{"compound": "CsK2MnCl8", "space_group": "P2/m", "method": "r²SCAN+U+rVV10", "electric field gradient Vzz at Cs [×10²¹ V/m²]": 6.15, "electric field gradient asymmetry η at the cesium nucleus": 0.23, "magnitude of CQ(Cs) [MHz]": 0.510, "highest nuclear quadrupole resonance frequency of cesium [MHz]": 0.109, "electric field gradient Vzz at K [×10²¹ V/m²]": -1.31, "electric field gradient asymmetry η at the potassium nucleus": 0.28}
{"compound": "Fe4AuAl5", "space_group": "P4/mmm", "method": "r²SCAN", "electronic density of states N(EF) with SO coupling [per eV per atom]": 0.41}
{"compound": "Ba3Cr2O8 (barium chromate(V))", "space_group": "C2", "method": "r²SCAN+U", "magnetic ordering (Curie) temperature [K]": 15, "TMF [K]": 22, "ΘCW [K]": 22, "bandwidth of the spin-wave dispersion [meV]": 20, "spin wave stiffness D [meV Å²]": 42, "Aex [pJ/m]": 0.16, "lab value": "Ba3Cr2O8 (R-3m): Curie-Weiss temperature = -6.6 K (by magnetic susceptibility, on a polycrystal)"}
{"compound": "ZrCl2", "space_group": "P-1", "method": "r²SCAN+rVV10", "effective mass of electrons [m_0]": 3.40}
{"compound": "Ba2MgZn", "space_group": "Fm-3m", "method": "r²SCAN", "E_f [eV/atom]": -0.07}
{"compound": "Bi2Se3", "space_group": "C2/m", "system": "As on Se's site, site 4i at 0.17 0 0.14, in the growth that favours it most", "method": "r²SCAN+rVV10 with HSE06 band edges", "formation energy at the VBM for charge state +1 [eV]": 0.73, "formation energy at the VBM for charge state 0 [eV]": 1.24, "formation energy at the VBM for charge state -1 [eV]": 1.29}
{"compound": "Pu2BrCl5", "space_group": "Pm", "method": "r²SCAN+rVV10", "mean atomic volume [Å³/atom]": 25.5}
{"compound": "fcc elemental iron", "space_group": "Fm-3m", "method": "GGA-PBEsol", "mean atomic volume [Å³/atom]": 9.9, "lab value": "volume = 11.89 Å³/atom (diffraction)"}
{"compound": "MgHf3CN3", "space_group": "Pm-3m", "method": "r²SCAN", "optical transmission window width above the lowest-energy plasmon [eV]": 0.00, "spectral width of the hyperbolic region [eV]": 0.00, "C* (CIE L*C*h)": 12, "CIELAB lightness": 46, "a* value": 8, "CIE 1976 colour parameter b*": -9}
{"compound": "Ba3Bi4", "space_group": "Fdd2", "method": "r²SCAN+rVV10", "Pugh's ductility index (B/G)": 2.27, "speed of sound (longitudinal) [km s⁻¹]": 2.48, "transverse speed of sound [km s⁻¹]": 1.31, "average sound velocity [km s⁻¹]": 1.46, "Debye temperature TD [K]": 126, "theoretical minimum κL [W/mK]": 0.24}
{"compound": "Sc2HfS5", "space_group": "Cmcm", "method": "r²SCAN", "effective mass of electrons [m_0]": 0.96}
{"compound": "Li2HoIO6", "space_group": "R-3", "method": "r²SCAN shifted to the HSE06 gap", "remark": "4f levels left out", "photon energy hν at the 1 per micron onset of direct absorption [eV]": 5.21, "computed absorption edge offset above Eg [eV]": 0.29, "photon energy hν at the 10 per micron onset of direct absorption [eV]": 5.79, "coefficient of direct absorption for 589 nm light [per μm]": 0.00, "ideal solar conversion efficiency of a 0.5 micron thick PV cell without phonon-assisted absorption [%]": 0.0}
{"compound": "CaAgBiF6", "space_group": "P42nm", "method": "r²SCAN", "remark": "has imaginary modes; without LO-TO splitting", "highest-frequency Γ mode without LO–TO splitting [1/cm]": 485}
{"compound": "Sr4Nb5O15", "space_group": "C2/m", "method": "r²SCAN", "elastic shear modulus [GPa]": 102, "elastic modulus [GPa]": 261}
{"compound": "wolframite-type nickel(II) molybdate", "system": "Ni 2p3/2 core electrons", "method": "r²SCAN+U", "binding energy with respect to the top of the valence band [eV]": 856.14}
{"compound": "Ag2CdSiSe2S2", "space_group": "C2", "method": "HSE", "electronic dielectric constant": 5.98, "refr. index": 2.44, "refractive index anisotropy (Δn)": 0.045, "normal-incidence reflectivity from ε∞": 0.176, "electronic polarizability αe [Å³ per formula unit]": 28.4}
{"compound": "K3BiO4", "space_group": "P-1", "method": "r²SCAN", "closest Bi–O contact distance [Å]": 2.01, "closest K–O contact distance [Å]": 2.61}
{"compound": "HfVN2", "space_group": "I41/amd", "method": "AM05", "remark": "not the ground state", "density of states within about 0.2 eV of the Fermi energy [states/eV per atom]": 0.782, "DOS spin polarization near EF [%]": 49.12, "largest local spin magnetic moment μ_spin [μ_B]": 1.053}
{"compound": "Zn3TeS2", "space_group": "Cc", "method": "r²SCAN", "elastic shear modulus [GPa]": 32, "elastic modulus [GPa]": 82}
{"compound": "interface between CuPd (110) and MgCO3 (10−14)", "method": "r²SCAN+rVV10", "remark": "this method failed a lab check: a work of adhesion's change between two substrates", "work of interfacial separation per unit area [J/m^2]": 0.60, "work of adhesion (capped at twice the metal surface energy) [J/m^2]": 0.60, "contact angle [degrees]": 134}
{"compound": "SbO(AsO4)", "space_group": "P212121", "system": "interstitial Sb", "method": "HSE", "(+3/+1) charge transition level above the VBM [eV]": 2.43, "(+3/+1) charge transition level below the CBM [eV]": 1.54}
{"compound": "Ru3P2", "space_group": "P-3m1", "method": "rSCAN", "density of states within about 0.2 eV of the Fermi energy [states/eV per atom]": 0.469}
{"compound": "rhombohedral neodymium oxide fluoride", "method": "r²SCAN", "one-dimensional r.m.s. amplitude of vibration of neodymium atoms at 298 K [Å]": 0.064, "one-dimensional r.m.s. amplitude of vibration of oxygen atoms at 298 K [Å]": 0.076, "one-dimensional r.m.s. amplitude of vibration of fluorine atoms at 298 K [Å]": 0.090}
{"compound": "RhPtNiGa", "space_group": "F-43m", "system": "+0.75% (110) biaxial strain", "method": "PBEsol+DMFT", "largest persistent d-electron local moment in the paramagnet [μ_B]": 0.645, "max. instantaneous d moment [μ_B]": 1.180, "mass enhancement factor": 2.223}